DFT results

When manganese-site molybdenum in Ir7Mn (I4/mmm, tetragonal) (1 in 4) is calculated with r2SCAN, the a-axis lattice constant is 5.432 angstrom, the lattice parameter c is 7.683 angstrom, the average bond length at the dopant site (12 nearest neighbors) is 2.701 angstrom and the ΔV_atom/V_atom is 0.441 %.

When AgNi2Sn (Ama2, orthorhombic) (at 4 GPa) is calculated with r2SCAN, the a-axis lattice constant is 4.376 angstrom, the b-axis lattice constant is 9.632 angstrom, the lattice parameter c is 5.373 angstrom, the density ρ is 10.09 g/cm^3 and the average nearest-neighbor distance is 2.581 angstrom.

When BiPS4 (Ibca, orthorhombic) is calculated with revPBE, the a-axis lattice constant is 11.741 angstrom, the b-axis lattice constant is 11.025 angstrom and the lattice parameter c is 20.909 angstrom. Measurements on it find a = 10.601, b = 11.112, c = 19.661 Å (diffraction, on the paper's own axes).

We ran PBEsol on vanadium-site zirconium in CrS4V2 (P-1, triclinic) (1 in 8) and found that its a-axis lattice constant is 3.210 angstrom, its b-axis lattice constant is 5.823 angstrom, its lattice parameter c is 6.368 angstrom, its average bond length at the dopant site (9 nearest neighbors) is 2.646 angstrom and its ΔV_atom/V_atom is 3.531 %.